Calculated properties

* RuO$_2$ (space group P4$_2$/mnm), -1.5% biaxial strain in the (001) plane: DFT (r2SCAN) basal-plane resistivity due to electron-phonon scattering at 300 K 26.15 μΩ·cm, phonon resistivity ρ$_{ph}$ parallel to c at T = 300 K 33.14 μΩ·cm, total EPC strength λ 0.484, mean free path l$_e$ of conduction electrons at 300 K 6.404 nm [measured: unstrained RuO2 (P42/mnm): resistivity = 36 μΩ cm (along c, 295 K, AC four-probe); unstrained RuO2 (rutile, P42/mnm): resistivity = 35 μΩ cm (300 K)]
* VSb$_2$ (space group I4/mcm): DFT (r2SCAN) basal-plane resistivity due to electron-phonon scattering at 300 K 56.98 μΩ·cm, phonon resistivity ρ$_{ph}$ parallel to c at T = 300 K 51.81 μΩ·cm, total EPC strength λ 0.538, mean free path l$_e$ of conduction electrons at 300 K 3.249 nm
* MAX-phase Ti$_2$CGe, +1% biaxial strain in the (0001) plane: DFT (PBEsol) basal-plane resistivity due to electron-phonon scattering at 300 K 15.65 μΩ·cm, phonon resistivity ρ$_{ph}$ parallel to c at T = 300 K 21.17 μΩ·cm, total EPC strength λ 0.333, mean free path l$_e$ of conduction electrons at 300 K 8.242 nm [measured: unstrained Ti2CGe (211 MAX phase, P63/mmc): resistivity = 30 μΩ cm (300 K)]
* 211 MAX phase Nb$_2$AlC: DFT (PBEsol) basal-plane resistivity due to electron-phonon scattering at 300 K 11.98 μΩ·cm, phonon resistivity ρ$_{ph}$ parallel to c at T = 300 K 55.37 μΩ·cm, total EPC strength λ 0.346, mean free path l$_e$ of conduction electrons at 300 K 8.888 nm [measured: resistivity = 29 μΩ cm (300 K), resistivity = 39 μΩ cm (211 MAX phase, 300 K)]
* In$_2$Ni (space group I4/mcm), on the lattice of Zr2Ni: DFT (PBEsol) basal-plane resistivity due to electron-phonon scattering at 300 K 7.371 μΩ·cm, phonon resistivity ρ$_{ph}$ parallel to c at T = 300 K 12.13 μΩ·cm, total EPC strength λ 0.344, mean free path l$_e$ of conduction electrons at 300 K 12.69 nm
* NiAs-type SnCu (space group P6$_3$/mmc), +2% uniaxial strain along [0001]: DFT (PBEsol) basal-plane resistivity due to electron-phonon scattering at 300 K 5.231 μΩ·cm, phonon resistivity ρ$_{ph}$ parallel to c at T = 300 K 6.950 μΩ·cm, total EPC strength λ 0.330, mean free path l$_e$ of conduction electrons at 300 K 16.35 nm
* breithauptite (NiSb): DFT (PBEsol) basal-plane resistivity due to electron-phonon scattering at 300 K 8.099 μΩ·cm, phonon resistivity ρ$_{ph}$ parallel to c at T = 300 K 10.52 μΩ·cm, total EPC strength λ 0.288, mean free path l$_e$ of conduction electrons at 300 K 11.99 nm
* TaTiMoP3 (space group P3m1): DFT (PBEsol) (remark: doubtful) basal-plane resistivity due to electron-phonon scattering at 300 K 79.86 μΩ·cm, phonon resistivity ρ$_{ph}$ parallel to c at T = 300 K 46.02 μΩ·cm, total EPC strength λ 0.279, mean free path l$_e$ of conduction electrons at 300 K 5.761 nm
* B2 CoAl (space group Pm-3m), -0.5% biaxial strain in the (001) plane: DFT (PBEsol) basal-plane resistivity due to electron-phonon scattering at 300 K 3.792 μΩ·cm, phonon resistivity ρ$_{ph}$ parallel to c at T = 300 K 3.687 μΩ·cm, total EPC strength λ 0.064, mean free path l$_e$ of conduction electrons at 300 K 64.40 nm [measured: unstrained CoAl (Pm-3m): resistivity = 14 μΩ cm (295 K); unstrained CoAl (Pm-3m): resistivity = 16.6 μΩ cm]
* C15 ZrZn$_2$ (space group Fd-3m), -3% uniaxial strain along [001], other dimensions held: DFT (r2SCAN) (remark: doubtful) basal-plane resistivity due to electron-phonon scattering at 300 K 82.69 μΩ·cm, phonon resistivity ρ$_{ph}$ parallel to c at T = 300 K 91.91 μΩ·cm, mean free path l$_e$ of conduction electrons at 300 K 1.440 nm
* fcc Ca (space group Fm-3m), +1% biaxial strain in the (111) plane: DFT (r2SCAN) basal-plane resistivity due to electron-phonon scattering at 300 K 5.772 μΩ·cm, mean free path l$_e$ of conduction electrons at 300 K 25.43 nm [measured: unstrained Ca (Fm-3m): resistivity = 3.45 μΩ cm (298 K)]